{"formula": "CaLaIrZn", "sg": "Amm2", "xc": "DFT-r2SCAN", "elastic tensor component C11 [GPa]": 109, "elastic tensor component C12 [GPa]": 50.2, "elastic tensor component C13 [GPa]": 46.3, "elastic tensor component C22 [GPa]": 93.6, "elastic tensor component C23 [GPa]": 37.7, "elastic tensor component C33 [GPa]": 79.9}
{"formula": "ordered HgS0.75Se0.25", "sg": "P3m1", "xc": "TPSS", "formation energy [eV per atom]": -0.12}
{"formula": "BaPb2Ta2O8", "sg": "R3m", "xc": "DFT-HSE06", "calculated minimum direct energy gap [eV]": 5.108}
{"formula": "LiAlSi2O6", "sg": "C2/c", "xc": "r²SCAN+rVV10", "mean atomic volume [A^3/atom]": 9.7, "experiment": "volume = 9.71 Å³/atom (293 K, diffraction)"}
{"formula": "Sr2AuSb", "sg": "Fm-3m", "xc": "HSE06 with spin-orbit coupling where it matters, at 300 K", "HSE06 hole DOS mass [m_0]": 0.82}
{"formula": "ordered CdSe0.2S0.8", "sg": "R3m", "xc": "r²SCAN+rVV10", "calculated minimum direct band gap [eV]": 1.16}
{"formula": "Sr2Hf3O8", "sg": "C2/m", "case": "at 600 K", "xc": "DFT-r2SCAN", "size of cubic forces relative to harmonic forces in per cent for classical thermal motion": 21, "four-phonon percentage of the total scattering rate of heat-carrying phonons": 7, "percentage contribution of tunneling to thermal conductivity": 12}
{"formula": "Ta3Mn4Al", "sg": "P4/mmm", "xc": "DFT-r2SCAN", "formation energy [eV per atom]": -0.12}